[r2SCAN+rVV10 with HSE06 band edges] orthorhombic SnS(100) grown on monoclinic CuNbO3(021): VBO (SnS relative to CuNbO3) = 1.03 eV
[r2SCAN meta-GGA] intermetallic RaSc2Os (space group P4/nmm, No. 129), (001)-oriented surface: γ_surf = 0.3 J/m²
[r2SCAN+rVV10] LiY2Te3 (lithium yttrium telluride) (space group Immm, No. 71): average Bader charge of Li = 0.90 e, average Bader charge of Y = 1.75 e, average Bader charge of Te = -1.47 e
[r2SCAN meta-GGA] intermetallic Mg6Pd2Cu (space group P-3m1, No. 164): Pd-4d N(EF) per eV per Pd atom = 0.13, Cu-3d N(EF) per eV per Cu atom = 0.068
[r2SCAN+rVV10] La4GeBiSe2 (space group P2/m, No. 10) (remark: metallic, and in good metals electrons carry most of the heat): Pugh's ratio B/G = 1.74, longitudinal acoustic velocity = 4.09 km s⁻¹, S-wave velocity VS = 2.33 km s⁻¹, mean acoustic wave velocity = 2.59 km s⁻¹, Debye characteristic temperature = 246 K, minimum lattice thermal conductivity κ_min = 0.49 W/(m·K)
[r2SCAN+U+rVV10] MnSnBr4 (manganese tin bromide) (space group C2/m, No. 12): effective mass of holes at 12° to the ab-plane normal = 0.43 m0, hole mass along the b-axis = 1.1 m0, hole effective mass mh* at 12° from [100] = 1.7 m0
[r2SCAN meta-GGA] Rb3Y2ScSe2S4 (space group P-3m1, No. 164): total magnetic moment per atom = 0.0 Bohr magnetons per atom
[PET-MAD-S 1.6 (machine-learned potential)] In2Al2P3As (space group P-4m2, No. 115): lowest Γ-point phonon frequency excluding acoustic modes (imaginary reported as negative) = 51.84 cm⁻¹
[r2SCAN+rVV10] La4Bi2AsS (space group Imma, No. 74): electric field gradient Vzz at As = 1.66 ×10²¹ V/m², ηQ(As) = 0.31, absolute value of eQV_zz/h at the arsenic nucleus = 12.5 MHz, frequency of the uppermost As NQR line = 6.36 MHz, electric field gradient Vzz at S = 1.10 ×10²¹ V/m², ηQ(S) = 0.04
[r2SCAN shifted to the HSE06 gap] NaBePO4 (space group I-4, No. 82): static index of refraction (electronic only) = 1.53, optical permittivity ε_opt = 2.33, index of refraction at 589 nm = 1.53, long-wavelength birefringence = 0.006, birefringence at 589 nm = 0.006, νd = 90 [expt.: NaBePO4 (beryllonite, P21/c): refractive index = 1.558 (at 589 nm, single listed index), size of the birefringence = 0.009 (single crystal, at 589 nm)]
[r2SCAN meta-GGA] Ga7N2P4As (space group Cm, No. 8), Sb on the P site (site 1 of 4), 1/12 substitution: calculated occupied-unoccupied gap = 0.000 eV
[r2SCAN meta-GGA] Pd4Cu5Ge (palladium copper germanide) (space group P-1, No. 2): atomic volume = 13 A^3/atom
[r2SCAN meta-GGA] Y5PtIn2 (space group Pbam): lightness in the CIE L*a*b* color space = 77, CIELAB a* (+ red, − green) = 2, CIELAB yellow-blue coordinate b* = 10, colour coordinate C* (CIELAB) = 10
[r2SCAN meta-GGA] intermetallic MnCo4Zn2 (space group Cmmm, No. 65): total magnetic moment per atom = 1.5 Bohr magnetons per atom
[HSE06 hybrid DFT] cubic diamond (C), Be at a substitutional site paired with P at a substitutional site: total spin moment for q = +1 = 0 Bohr magnetons, total spin moment for q = 0 = 1 Bohr magnetons, total spin moment for q = -1 = 0 Bohr magnetons
[r2SCAN meta-GGA] NaYSeTe (space group I212121, No. 24), (001) in-plane biaxial strain of +1.6%: ΔE vs. the undeformed cell = 2.729 meV atom⁻¹, average in-plane stress (σxx + σyy)/2 (tensile > 0) = 0.854 GPa
[r2SCAN meta-GGA] ThCr2Si2-type LaCo2Si2 (remark: metallic, and in good metals electrons carry most of the heat): Wiedemann–Franz estimate of κe at T = 300 K = 39 W/(m·K), Pugh's ratio B/G = 1.46, longitudinal acoustic velocity = 5.71 km s⁻¹, S-wave velocity VS = 3.42 km s⁻¹, mean acoustic wave velocity = 3.78 km s⁻¹, Debye characteristic temperature = 445 K, minimum lattice thermal conductivity κ_min = 1.1 W/(m·K)
[r2SCAN meta-GGA] La4Al2O (lanthanum aluminum oxide) (space group I4/mmm, No. 139): atomic volume = 29 A^3/atom
[r2SCAN+rVV10] intermetallic Rb2CaEuBi2 (space group P-4m2, No. 115): largest local spin moment inside an integration sphere = 6.94 Bohr magnetons
[r2SCAN+rVV10 with HSE06 band edges] Ru(0001)/1L-ZrS2 contact (remark: the sheet didn't stay whole; this method failed a lab check: a barrier's change between two contacts, against spectra): ΦBn = 0.749 eV, ΦBp = 1.237 eV
[DFT-LDA] diamond cubic Si (space group Fd-3m, No. 227): atomic volume = 20 A^3/atom [expt.: volume = 20.02 Å³/atom (diffraction)]
[r2SCAN+rVV10] La6SbP2S3 (space group C2/m, No. 12): plasma frequency = 3.44 eV, √⟨v_F²⟩ = 5.80 ×10⁵ m/s, electrical resistivity times electron MFP = 25.3 ×10⁻¹⁶ Ω m², smallest principal plasma frequency = 3.11 eV, ωp,max = 3.81 eV, resistivity × MFP along the best axis = 21.6 ×10⁻¹⁶ Ω m²
[r2SCAN meta-GGA] La2TiRh4Ge3 (lanthanum titanium rhodium germanide) (space group P-4m2, No. 115): mean imaginary part of the interband dielectric function from 800 to 2500 nm = 33
[PET-OMat-S (machine-learned potential)] BaSr2CaO4 (barium strontium calcium oxide) (space group Cmmm, No. 65), -2.4% (001) biaxial strain, out-of-plane dimension fixed: ΔE vs. the undeformed cell = 13.72 meV atom⁻¹, average in-plane stress (σxx + σyy)/2 (tensile > 0) = -5.381 GPa